When a random alloy of V5SSe3 in I4/m, no. 87 is calculated with r²SCAN (remark: The cell didn't keep the structure that is given, since the atoms of one kind of site moved 0.16 Å together, so its values are those of a distorted form), the volume is 17.9 A^3/atom.

When C1 Ga2 Ir2 Mn4 in P4/mmm, no. 123 is calculated with r²SCAN, the crystallographic density D_x is 10.26 g/cc, the cohesive energy (E_coh) is 4.78 eV per atom and the D(E_F) is 0.248 per eV per atom.

We ran r2SCAN + SOC on ordered Sn0.8Ge0.2Te in I4, no. 79 (remark: The undoped crystal's own electrons and holes change the coefficient by 10 μV/K or more up to 10¹⁹ per cm³ at 600 K and up to 10²⁰ at 900 K, and the second set's often at heavier doping and lower temperature too. Those values hang on the gap, and on giving electrons and holes the same relaxation time. r2SCAN usually makes a gap too narrow. HSE06 gives these bands a gap of 0.35 eV) and found that its Seebeck coefficient at zero doping and T = 300 K is 71 μV K⁻¹, its Seebeck coefficient at zero doping and T = 600 K is 77 μV K⁻¹ and its Seebeck coefficient at zero doping and T = 900 K is 59 μV K⁻¹.

When Ca1 Mg1 N2 Rh2 in Fmmm, no. 69 is calculated with HSE06, the near-Fermi-level density of states (DOS, window half-width ≈ 0.4 eV) is 0.319 states/eV per atom.

When As2 Ba2 O8 Pd1 in C2/m, no. 12 (absolute temperature 600 K) is calculated with r²SCAN, the κ_lat (a axis) is 1.3 W/(m K), the lattice thermal conductivity along the b axis is 1.7 W/(m K) and the lattice part of the thermal conductivity along c is 1.2 W/(m K).

When Fr2 I6 Re1 in Fm-3m, no. 225 is calculated with r2SCAN+rVV10, the magnitude of m_s(Re) with SOC is 2.07 μ_B.

When HfTiN2 in Pmmn is calculated with PET-OMat-S (machine-learned potential), the volume is 10.8 A^3/atom.

We ran the learned potential PET-MAD, at its own relaxed structure and not DFT's on N2 W1 in P-6m2, no. 187 and found that its MLIP-relaxed volume is 9.52 A^3/atom, its ML-potential energy of formation for structures optimised with the same potential is -0.329 eV per atom and its machine-learned force field energy above the hull of competing phases at MLFF-optimised geometries is 81 meV atom⁻¹. In experiments on N2 W1 (R-3m), the volume is 13.18 Å³/atom (diffraction).

We ran r2SCAN with HSE06 band edges on the point defect Nd(Mg) in chalcopyrite MgSiAs2 and found that its number of unpaired non-4f electrons (q = +1) is 0.00 and its number of unpaired non-4f electrons (q = 0) is 1.

We ran r²SCAN on Al3 Ir1 Nb12 in Pmmm, no. 47 and found that its volume is 17.3 A^3/atom.

When Cu2 Ni3 in R-3m, no. 166 is calculated with r²SCAN, the spectral reflectance R(λ) at 450 nm is 65 %, the spectral reflectance R(λ) at 550 nm is 67 %, the spectral reflectance R(λ) at 633 nm is 70 % and the spectral reflectance R(λ) at 650 nm is 71 %.

When RbSc(SeO3)2 in P63mc is calculated with HSE06, the calculated minimum direct band gap is 6.03 eV. When RbSc(SeO3)2 (P63mc) is measured, the optical gap is 4.9 eV (298 K, UV-vis diffuse reflectance).

When Fr2 I6 La1 Li1 in Fm-3m, no. 225 is calculated with r2SCAN+rVV10 shifted to the HSE06 gap, the long-wavelength refractive index is 1.95, the electronic part of the relative permittivity (ε_el) is 3.81, the refractive index n (λ = 589 nm) is 2.02, the Abbe no. is 19, the energy at which direct absorption first reaches 1 per micrometre is 4.15 eV and the calculated offset of the absorption onset above the band gap is 0.08 eV.

When Co1 Fe2 Ni1 in Pmmm, no. 47 is calculated with r²SCAN, the maximum on-site magnetic moment is 3.10 μ_B, the magnetization is 2.21 T, the absolute value of the spin polarization at E_F is 69 % and the energy gain of the FM state over the most stable alternative spin configuration is 47 meV per magnetic atom.

We ran PET-MAD-S 1.6 (machine-learned potential) on ordered SnZnSe0.5Te1.5 in Cm, no. 8 and found that its volume is 27.8 A^3/atom.

When Cu1 Pd1 Sn6 in P-1, no. 2 is calculated with PBEsol (remark: without LO-TO splitting), the highest optical phonon frequency at Γ is 204 cm⁻¹.

When Cu1 Rb1 Se1 in P63/mmc, no. 194 (wavelength: 980, thickness: 1500, diameter: 20, bias: 2, gap: HSE06, bands: hse06) is calculated with AMSET (on HSE06's bands), the μ_e in the photodiode is 165.5 cm2/V·s and the μ_p in the photodiode is 40.1 cm2/V·s.

We ran r2SCAN+rVV10 on Ac1 Cs1 Hg1 Te3 in Cmcm, no. 63 and found that its energy above the hull (EAH) is 0.0 meV atom⁻¹, its cohesive energy (E_coh) is 3.41 eV per atom, its crystallographic density D_x is 6.41 g/cc and its spin-orbit-corrected formation energy per atom is -1.271 eV per atom.

When Be3 Cd2 S1 Te4 in R3m, no. 160 is calculated with r2SCAN+rVV10, the calculated energy band gap is 0.92 eV.

When Ba1 Br4 Mg1 in I41/a, no. 88 is calculated with r2SCAN+rVV10 shifted to the HSE06 gap, the long-wavelength refractive index is 1.79, the electronic part of the relative permittivity (ε_el) is 3.20, the refractive index n (λ = 589 nm) is 1.82, the zero-frequency electronic birefringence Δn(0) is 0.001, the birefringence at a wavelength of 589 nm is 0.001 and the Abbe no. is 35.

When BaNb2O6 in P-31m is calculated with HSE06, the calculated energy band gap is 4.94 eV. Experiment gives BaNb2O6 (C2221) a band gap of 3.77 eV (powder, diffuse reflectance).

When Al1 B2 Zr2 in Cmmm, no. 65 is calculated with r²SCAN, the CIE 1976 lightness is 74, the colour parameter a* is 1, the b* is -2 and the metric chroma C*_ab is 3.

We ran r²SCAN on LaYIr2Ga4 in Amm2 and found that its CIE 1976 lightness is 78, its colour parameter a* is -1, its b* is 7 and its metric chroma C*_ab is 7.

We ran r2SCAN+U on Ca3ZnCoO6 in C2/c and found that its 1D u_rms(Ca) at 298 K is 0.075 Å, its 1D u_rms(Zn) at 298 K is 0.081 Å, its 1D u_rms(Co) at 298 K is 0.056 Å and its 1D u_rms(O) at 298 K is 0.081 Å.

When Ca1 Ga1 Ni2 in R-3m, no. 166 is calculated with r²SCAN, the formation energy from the elements is -0.38 eV per atom.

When Ag1 Ba2 Ge4 In3 in P-4m2, no. 115 is calculated with r²SCAN, the unscreened Drude plasma frequency ħω_p is 4.13 eV, the minimum principal-axis bare plasma energy ħω_p,min is 1.45 eV, the ħω of the lowest plasmon is 11.38 eV, the solar absorptance at zero transmittance is 43 %, the T_lum (film thickness 10 nm) is 21 % and the hyperbolic spectral bandwidth Δ(ħω) is 0.31 eV.

When Ni1 S8 Ti4 in C2/m, no. 12 is calculated with r²SCAN, the net magnetization is 0.00 μB per atom.

We ran r²SCAN on Hf2RhAu in P4/mmm and found that its hyperbolic spectral bandwidth Δ(ħω) is 0.00 eV and its ⟨ε_2^inter⟩ (800–2500 nm) is 40.

We ran r²SCAN on Mo2 N2 O6 Ra3 in R-3m, no. 166 and found that its electron mass m* in the basal (ab) plane is 1.6 m_e and its m_e*[001] is 1.1 m_e.

When Ag1 Cl6 K1 Mn1 in P312, no. 149 is calculated with MACE-MPA-0 (machine-learned potential), the formation energy from the elements is -1.16 eV per atom.

We ran r2SCAN+rVV10 on hexagonal LiAl2(OH)6Br and found that its formation energy from the elements is -1.92 eV per atom.

When Nb6 V2 W1 in P-1, no. 2 is calculated with r²SCAN, the electric field gradient V_zz at V is 0.93 ×10²¹ V/m², the vanadium electric field gradient (EFG) asymmetry parameter is 0.79, the magnitude of the V quadrupole coupling constant is 1.17 MHz, the highest ν_NQR(V) is 0.235 MHz, the electric field gradient V_zz at W is -6.74 ×10²¹ V/m² and the tungsten electric field gradient (EFG) asymmetry parameter is 0.84.